According to r2SCAN, Heusler LuPd2Sn (remark: metallic, and in good metals electrons carry most of the heat) has an electronic thermal conductivity LσT at 300 K (Wiedemann–Franz) of 17 W m⁻¹ K⁻¹, a Pugh ratio (K/G) of 3.93, a P-wave velocity VP of 3.88 km/s, a shear wave velocity of 1.69 km/s, a mean sound speed of 1.91 km/s, a characteristic Debye temperature Θ of 215 K and a minimal lattice thermal conductivity (k_min) of 0.58 W m⁻¹ K⁻¹. Measurements on it find a Debye temperature of 246 K (cubic L21 Heusler, ceramic, calorimetric, relaxation calorimetry).